Ga2Se2S [Cc]; r²SCAN; volume 24.4 Å³ per atom
fcc iridium, -1.5% uniaxial deformation along [111]; PET-OMAD-S (machine-learned potential); volume 13.9 Å³ per atom; vs measured: unstrained Ir (Fm-3m): volume = 14.15 Å³/atom (diffraction)
Cs₄K₂CuSi₂O₈ [P4₂/mnm, No. 136]; r²SCAN; volume 19.7 Å³ per atom; vs measured: volume = 19.41 Å³/atom (diffraction)
pyrite platinum pernitride, under biaxial strain of +1.6% in the (001) plane; r²SCAN+D3(BJ)+SOC; volume 9.5 Å³ per atom
Zr₂CoRuSi₂ [C2/m, No. 12]; r²SCAN+rVV10; volume 15.3 Å³ per atom
Cu2Hg2O5 [P2/c]; r²SCAN+rVV10; volume 14.1 Å³ per atom
Sc2Si3 [Fdd2]; r²SCAN; volume 16.5 Å³ per atom
LaAg₄Si₂ [I4/mmm, No. 139]; r²SCAN; volume 19.1 Å³ per atom